{"compound": "V3Ru2Rh4Ga3", "space_group": "P-3m1", "method": "DFT-r2SCAN", "ΔE_f [eV per atom]": -0.55}
{"compound": "FeScTiS4", "space_group": "Imma", "method": "DFT-r2SCAN", "maximum local magnetic moment [μB]": 3.24, "magnetisation μ_0M [T]": 0.26, "Fermi-level spin polarization magnitude [%]": 100, "energy gain of the FM state over the most stable alternative spin configuration [meV per magnetic atom]": 20}
{"compound": "Fe3O(TeO3)3Cl", "space_group": "P21/c", "method": "r2SCAN+U", "ΔE_f [eV per atom]": -1.38}
{"compound": "MnCo2P2", "space_group": "No. 99", "method": "the learned potential PET-OMATPES, at its own relaxed structure and not DFT's", "equilibrium volume predicted by a machine-learned interatomic potential [A^3/atom]": 14.35, "ML-potential energy of formation for structures optimised with the same potential [eV per atom]": -0.457, "formation energy with respect to competing phases, with relaxations and energies from the same ML interatomic potential [meV per atom]": 160}
{"compound": "NpSn2Ge", "space_group": "No. 123", "method": "DFT-r2SCAN", "maximum local magnetic moment [μB]": 3.69, "magnetisation μ_0M [T]": 0.00, "Fermi-level spin polarization magnitude [%]": 0.0, "energy gain of the FM state over the most stable alternative spin configuration [meV per magnetic atom]": -107.8}
{"compound": "layered LiRhO2", "system": "biaxial ε_∥ = -3%, (0001) plane", "method": "PET-OMAD-S (machine-learned potential)", "volume [A^3/atom]": 9.0}
{"compound": "Mg2AgAu", "space_group": "No. 123", "method": "DFT-PBEsol", "near-Fermi-level density of states (DOS, window half-width ≈ 0.4 eV) [states/eV per atom]": 0.286, "highest Γ-point phonon frequency of the simulation cell [cm-1]": 267.5}
{"compound": "VWB", "space_group": "No. 62", "method": "DFT-r2SCAN", "ΔE_f [eV per atom]": -0.53}
{"compound": "ZrSeTe", "space_group": "No. 156", "system": "2D sheet, N = 3 layers", "method": "PBE+D3(BJ)", "cleaving energy [J/m²]": 0.51}
{"compound": "WC-type MoP", "system": "uniaxial strain ε = +1.5% along [1-100]", "measured": "unstrained MoP (P-6m2): volume 14.35 Å³/atom (diffraction)", "method": "DFT-r2SCAN", "volume [A^3/atom]": 14.5}
{"compound": "Fe2CoNi", "space_group": "P-6m2", "method": "SevenNet-0 (machine-learned potential)", "remark": "without LO-TO splitting", "highest phonon wavenumber at q = 0 (without LO–TO splitting) [cm-1]": 294}
{"compound": "KHoS2", "space_group": "No. 194", "method": "DFT-HSE06", "remark": "4f levels left out", "calculated electronic band gap [eV]": 3.20}
{"compound": "Y2CBr2", "space_group": "P-3m1", "method": "HSE06+D3", "volume [A^3/atom]": 22.8}
{"compound": "Li2CaGe2", "space_group": "No. 166", "method": "linear response in PBEsol", "EPC constant λ": 0.22}
{"compound": "Mg4CoO5", "space_group": "I4/m", "method": "r2SCAN+U", "volume [A^3/atom]": 9.4}
{"compound": "Nb3N4", "space_group": "No. 221", "method": "DFT-r2SCAN", "theoretical density [g cm⁻³]": 7.05, "E_compound − E_competing phases [meV per atom]": 138, "E_coh [eV per atom]": 6.57, "density of states at the Fermi energy [per eV per atom]": 0.25}